* cubic ordered Zn0.75Cd0.25Se (space group P-43m): DFT (LDA) volume per atom 23 Å³/atom
* B1 cadmium(II) selenide: DFT (r2SCAN) volume per atom 23 Å³/atom; vs experiment: CdSe (P63mc): volume 28.05 Å³/atom (diffraction)
* monoclinic Ti-Mo-Ni compound TiMoNi4 (space group C2/m): PET-OMat-S (machine-learned potential) volume per atom 12 Å³/atom
* Sr3P4 (space group Fdd2): r²SCAN+rVV10 volume per atom 26 Å³/atom; vs experiment: volume 25.90 Å³/atom (diffraction)